K2PdSe10 in Pbam by r²SCAN => cell parameter a 8.482 Å, lattice constant b 16.718 Å, unit-cell edge length c 11.178 Å
V2MoO8 in Cmm2, no. 35, ε_[010] = -0.75%, uniaxial by r²SCAN => cell parameter a 3.650 Å, lattice constant b 19.00 Å, mass density 3.743 g/cm^3, average distance from each atom to its closest neighbor 1.718 Å, min. Mo–1NN distance 1.690 Å, longest Mo bond length in the first coordination shell 1.895 Å; vs observed: V2MoO8 (Cmm2): a = 3.62, b = 19.4, c = 4.13 Å (diffraction, on the paper's own axes)